DFT results

## Mg2PtRh [Fm-3m]
r2SCAN results
volume: 15.0 Å³/atom

## GeNi2SiY [I4mm]
r2SCAN results
volume: 15.3 Å³/atom

## AlCsTe2 [I4/mcm], (110) facet
r2SCAN+rVV10 results
remark: may be polar
surface energy: 0.78 J/m2

## MnAg2Sn [Fm-3m]
PBEsol results
formation energy: 0.18 eV/atom

## arsenopyrite-type RuSSb
r2SCAN shifted to the HSE06 gap results
refractive index at 589 nm (along b): 4.57
refractive index at 589 nm (nearly perpendicular to the ab plane): 4.82
refractive index at 589 nm (at 5° from a): 5.00

## LaCuOS(001) (P4/nmm) on Sb2Se3(100) (Pnma), fit 2
r2SCAN+rVV10 with HSE06 band edges results
valence offset (film less substrate): 0.706 eV
conduction offset (film less substrate): 2.22 eV

## LiLa2MoO6 [P21/c]
HSE06 results
electronic permittivity: 4.67
refractive index: 2.16
birefringence: 0.068
reflectance below the gap: 0.135
electronic polarisability: 16.6 Å³ per formula unit

## MoV4 [R-3m]
r2SCAN results
wavelength (dip in reflectance): 440 nm
reflectance (dip in reflectance): 53 %

## BaPd4As6 [C2/c]
HSE06 results
theoretical least direct gap: 0.22 eV
theoretical band gap with spin-orbit coupling: 0.16 eV
theoretical least direct gap with spin-orbit coupling: 0.22 eV

## La2N3Nb [C2/c]
r2SCAN results
resistivity times mean free path along worst axis: 150 ×10⁻¹⁶ Ω m²

## Ba4O10Ti3 [I4/mmm], (100) facet, outermost layer Ba4O10Ti3, subsurface Ba4O10Ti3, from the bulk band edges
HSE06 results
surface electron affinity: 2.06 eV

## BaLaAgTe3 [Cmcm], at 300 K
r2SCAN+rVV10 results
frequency below which heat is carried in 100 nm grains (50%): 37 cm-1
frequency below which heat is carried in 100 nm grains (90%): 96 cm-1

## Sr4Ti3IrO12 [P4/m], (110) surface, ending in 2 O over Ti3IrO4, from the bulk band edges
HSE06 results
surface electron affinity: 4.59 eV

## GeNa2O6Te [R-3]
r2SCAN results
lowest optical phonon at the zone centre (negative if imaginary): 92.20 cm⁻¹

## AsO6SnV [P312]
r2SCAN results
remark: not the ground state
density of states within about 0.2 eV of the Fermi level: 0.204 states/eV per atom
spin polarisation near the Fermi level: 94.77 %
largest spin moment on one atom: 1.542 μB

## monolayer α-In2Se3 (octahedral In down) supported on Mo(111)
r2SCAN+rVV10 with HSE06 band edges results
remark: the sheet didn't stay whole; this method failed a lab check: a barrier's change between two contacts, against spectra
electron barrier: 0.116 eV
hole barrier: 1.422 eV

## erbium oxysulphide [P-3m1]
PBEsol results
magnetic moment: 1.20 μB/atom

## B2GaRh2 [I4/mmm]
r2SCAN results
permittivity at 633 nm (ε1): 7.2
permittivity at 633 nm (ε2): 6.2

## GeNiZr [Pnma]
r2SCAN with spin–orbit coupling results
remark: The undoped crystal's own electrons and holes change the coefficient by 10 μV/K or more up to 10²¹ per cm³ at 300 K, up to 10²¹ at 600 K and up to 10²¹ at 900 K, and the second set's often at heavier doping and lower temperature too. Those values, of which some even have their sign reversed, hang on the overlap, and on giving electrons and holes the same relaxation time. HSE06 gives these bands no gap
undoped Seebeck coefficient (a, 300 K): 7 μV/K
undoped Seebeck coefficient (a, 600 K): -11 μV/K
undoped Seebeck coefficient (a, 900 K): -33 μV/K
undoped Seebeck coefficient (b, 300 K): -30 μV/K
undoped Seebeck coefficient (b, 600 K): -24 μV/K
undoped Seebeck coefficient (b, 900 K): -21 μV/K

## Li8CrO6 [P63cm]
HSE06 results
theoretical least direct gap: 4.06 eV

## Al2Rh [I4/mmm]
r2SCAN results
wavelength (dip in reflectance): 510 nm
reflectance (dip in reflectance): 39 %

## NaAlF4 [P21/c]
r2SCAN results
volume: 11.4 Å³/atom
measured: NaAlF4 (Cmcm): volume 11.84 Å³/atom (diffraction)

## Mn2PdPt [I4/mmm]
r2SCAN results
nearest neighbours (Mn–Pd): 2.71 Å
nearest neighbours (Mn–Pt): 2.71 Å

## Ca3N3Ru [Cmcm]
r2SCAN results
magnetic moment: 0.00 μB/atom

## Pd5PtTi6 [Cmmm]
r2SCAN results
formation energy: -0.62 eV/atom

## BrI2Zr [Ama2]
r2SCAN+rVV10 results
magnetic moment: 0.00 μB/atom

## AgScHfSe2S2 [P4122]
HSE06 results
theoretical band gap: 1.60 eV

## Ca16N8BrF7 [P-1]
r2SCAN, from the elastic constants results
longitudinal sound speed of a polycrystal: 6.35 km/s
shear sound speed of a polycrystal: 3.68 km/s
Debye temperature from the elastic constants: 475 K

## Al5As4Sb [I-4m2]
HSE06 results
volume: 24.1 Å³/atom

## PtSn3Te8 [P-3m1]
SG4 results
density of states within about 0.4 eV of the Fermi level: 0.485 states/eV per atom
energy of mixing from PtTe2 and SnTe2 in the P-3m1 structure: -1.288 meV/atom

## CuLaS3Sr [Pnma]
Boltzmann equation in r2SCAN results
share of the lattice thermal conductivity that is tunnelling between modes in r2SCAN at 300 K: 9.88 %
ratio of the best direction's lattice thermal conductivity to the worst's at 300 K by the Boltzmann equation in r2SCAN: 1.39
lattice thermal conductivity in its worst direction at 300 K by the Boltzmann equation in r2SCAN: 2.01 W/(m K)
mean width of the phonons, as a share of their frequency, in r2SCAN at 300 K: 2.8 %
mean lattice thermal conductivity at 300 K by the Boltzmann equation in r2SCAN: 2.32 W/(m K)

## MnO2, (001) film, about 10 Å thick, with S for the outermost O
HSE06 results
largest spin moment on one atom: 3.041 μB